formula	cell volume (experimental)
CuC4O6N4H4 (Pmna, 38 atoms per cell, 100 K, diffraction)	399.1 Å³, or 10.50 Å³ per atom
Mn5Si3 (D8_8, P63/mcm, 16 atoms per cell)	198.9 Å³, or 12.43 Å³ per atom
NiS (millerite, R3m, hexagonal axes, 18 atoms per cell)	253.3 Å³, or 14.07 Å³ per atom
SrFe12O19 (P63/mmc, 64 atoms per cell)	688.7 Å³, or 10.76 Å³ per atom
C9H9Cl2NO (P-1, Z = 2, 293 K, diffraction)	531.5 Å³, or 12.08 Å³ per atom
Ag (Fm-3m, 4 atoms per cell)	67.42 Å³, or 16.85 Å³ per atom
Pt (fcc, Fm-3m, 4 atoms per cell)	60.51 Å³, or 15.13 Å³ per atom
YB12 (Fm-3m, 52 atoms per cell)	421.9 Å³, or 8.11 Å³ per atom
VCu3S4 (P-43m, Z = 1, diffraction)	156.7 Å³, or 19.59 Å³ per atom
NdHg2 (P-3m1, Z = 1, diffraction)	73.31 Å³, or 24.44 Å³ per atom
HgC2N2O2 (Cmce, 28 atoms per cell, 295 K, X-ray diffraction)	437 Å³, or 15.61 Å³ per atom
BaAg2Sn2 (I4/mmm, 10 atoms per cell, single crystal, single-crystal X-ray diffraction)	262.6 Å³, or 26.26 Å³ per atom
Co2NbGa (Fm-3m, 16 atoms per cell, 298 K)	210.6 Å³, or 13.17 Å³ per atom
K2MnSO4F3 (Pbcn, Z = 4, diffraction)	660.7 Å³, or 15.02 Å³ per atom
MgAg (B2, Pm-3m, 2 atoms per cell)	36.31 Å³, or 18.16 Å³ per atom
Rb2SnHgTe4 (I-42m, 16 atoms per cell, 100 K, diffraction)	565 Å³, or 35.31 Å³ per atom